Computed values

Compound  Space group  Case  Theory  Remark  Result  experiment
Nd4Ni3O8  I4/mmm  -  HSE06  4f levels left out  computed band gap 1.50 eV  -
BaTiS3  R-3c  on the lattice of BaHfS3  r2SCAN+D3(BJ)-ATM  -  computed smallest direct gap 0.337 eV  unstrained BaTiS3 (hexagonal room-temperature phase, P63cm): band gap = 0.3 eV (300 K, scanning tunnelling spectroscopy)
Zr2PtS6  P-3m1  +2% uniaxial strain along [1-100]  HSE06+D3  -  frequency of the lowest Γ-point optical mode (negative values denote imaginary frequencies) 21.22 1/cm  -
tin tetrafluoride  C2/c  at 3 GPa  HSE06+D3  -  computed band gap 5.54 eV  -